DFT results

1. WO3N2H4 in P3221: r2SCAN+U+rVV10 energy above hull 101 meV/atom, density 5.00 g/cm³
2. Rb3Pd2O4 in Cmcm, No. 63: r2SCAN meta-GGA volume 19.4 Å³ per atom
3. TaIrCo in P6_3/mmc, No. 194, (10-10) face, 3.7 Å thick: vdW-DF-cx work function 4.17 eV
4. trechmannite AgAsS2: HSE06 hybrid DFT electronic permittivity 7.02, refractive index 2.65, birefringence 0.434, reflectance below the gap 0.204, electronic polarisability 14.1 Å³ per formula unit; vs expt.: refractive index 2.6 (trechmannite, at 671 nm, lithium light), size of the birefringence 0.05 (trechmannite, at 589 nm)
5. Ru2RhGa3 in P4/mmm, No. 123: r2SCAN meta-GGA states at the Fermi level 0.60 per eV per atom
6. NaHg2GaCl4 in P1, No. 1: HSE06 hybrid DFT calculated band gap 2.86 eV
7. PdSiSe in Pca21: r2SCAN meta-GGA r2SCAN gap without the coupling 0.24 eV
8. Ba2CuO2Cl in R-3m, No. 166: DFT (PBEsol) highest zone-centre vibration of the computed cell 645.3 cm⁻¹
9. C13H17NO in P2_1, No. 4: HSE06 hybrid DFT calculated band gap 4.85 eV
10. C15 ZrZn2 in Fd-3m: BEEF-vdW formation energy -0.29 eV per atom; vs expt.: formation enthalpy -148 kJ/mol (298 K)
11. Mg14CrVO16 in P4/mmm, No. 123: r2SCAN+U quadrupole coupling size (V) 1.95 MHz, highest NQR line (V) 0.419 MHz
12. VNiIr in Cm, No. 8: r2SCAN meta-GGA elastic constant (C46) 8.2 GPa
13. C5H8N4O2 in Pca2_1, No. 29: r2SCAN+rVV10 mean Bader charge (C) 0.65 e, mean Bader charge (H) 0.12 e, mean Bader charge (O) -1.19 e, mean Bader charge (N) -0.46 e
14. La2CrAl3 in P6_3/mmc, No. 194: r2SCAN meta-GGA nearest neighbours (Cr–Al) 2.84 Å, nearest neighbours (La–La) 3.32 Å
15. (NH4)2Co(SO4)2·6H2O in P2_1/c, No. 14: r2SCAN+U+rVV10 electron density of states mass 23 m_e, effective density of conduction states at 300 K 2.8e+21 per cm³, distance to the next conduction band of its spin 0.00 eV, distance to the conduction bottom of the other spin 0.74 eV, hole density of states mass 17 m_e, effective density of valence states at 300 K 1.8e+21 per cm³
16. monolayer MoTe2 supported on Hf(10-10): r2SCAN+rVV10 with HSE06 band edges (remark: this method failed a lab check: a barrier's change between two contacts, against spectra) electron barrier 0.747 eV, hole barrier 0.629 eV
17. BaCaMgAsP in Cmc2_1, No. 36, vacancy on the Ba sublattice, in the growth limit that most favours this defect: r2SCAN+rVV10 with HSE06 band edges formation energy with Fermi level in mid gap 1.94 eV
18. Pb2SeTe in Pmn21: HSE06 hybrid DFT calculated band gap 0.89 eV; vs expt.: PbSe0.5Te0.5 (alloy, Fm-3m): band gap 0.3 eV (300 K, optical gap)
19. Na4In2PSb in Amm2: r2SCAN meta-GGA volume 26.2 Å³ per atom
20. CaMgGe in Pnma, No. 62: r2SCAN meta-GGA elastic constant (C11) 113 GPa, elastic constant (C12) 18.2 GPa, elastic constant (C13) 20.6 GPa, elastic constant (C22) 117 GPa, elastic constant (C23) 33.6 GPa, elastic constant (C33) 89.8 GPa
21. Cs5AsSe4Cl2 in Amm2, No. 38: r2SCAN+rVV10 formation energy -1.39 eV per atom
22. Ru2O2IBr3 in P1, No. 1: optB88-vdW density of states within about 0.2 eV of the Fermi level 0.345 states/eV per atom
23. RbMgBO3 in P2_13, No. 198, temperature: 600 K: r2SCAN meta-GGA cubic forces at classical thermal displacements percent of harmonic 20, four phonon percent of heat carrying phonons scattering 16, tunnelling percent of conductivity 37
24. CdZnTe2 in P4/mmm, No. 123: DFT-LDA density of states within about 0.2 eV of the Fermi level 0.476 states/eV per atom, mean Fermi velocity 5.801 10⁵ m/s
25. Sc4SbPTe2 in P2/m, No. 10, 121Sb Mössbauer parameters: r2SCAN meta-GGA isomer shift against InSb (Sb) 1.52 mm/s, quadrupole coupling (Sb) 0.15 mm/s, field gradient Vzz (Sb) -0.34 ×10²¹ V/m², field gradient's asymmetry (Sb) 0.52
26. RbDy(SO4)2 in Pnna, No. 52, temperature: 300 K: r2SCAN meta-GGA lattice thermal conductivity (a) 2.0 W/(m K), lattice thermal conductivity (b) 0.64 W/(m K), lattice thermal conductivity (c) 2.7 W/(m K)
27. Ba2Au4Ga3Si in P-4m2, No. 115: r2SCAN meta-GGA interband ε2 (3 eV) 6.7, interband ε2 (5 eV) 6.4
28. CaIn2Se4 in Cccm, No. 66: r2SCAN+rVV10 elastic constant (C44) 8.9 GPa, elastic constant (C55) 17.0 GPa, elastic constant (C66) 19.8 GPa
29. K3ErV2O8 in P-3m1: r2SCAN meta-GGA electron mass (in the ab plane) 1.5 m_e, electron mass (along c) 3.6 m_e
30. VO2F in Cc, No. 9: r2SCAN meta-GGA gap slope with pressure 35.5 meV/GPa, calculated gap slope with log volume -0.84 eV, calculated least direct gap slope with log volume -1.40 eV, hydrostatic bulk modulus 23.6 GPa
31. YMn2SiN in Cmcm, No. 63, neutral vacancy on the Y sublattice, Y-rich regime: r2SCAN meta-GGA formation energy 4.80 eV
32. Fm-3m LiF(100)/F-43m ZrCoBi(100) interface: r2SCAN+rVV10 with HSE06 band edges valence offset (film less substrate) -5.90 eV, conduction offset (film less substrate) 4.66 eV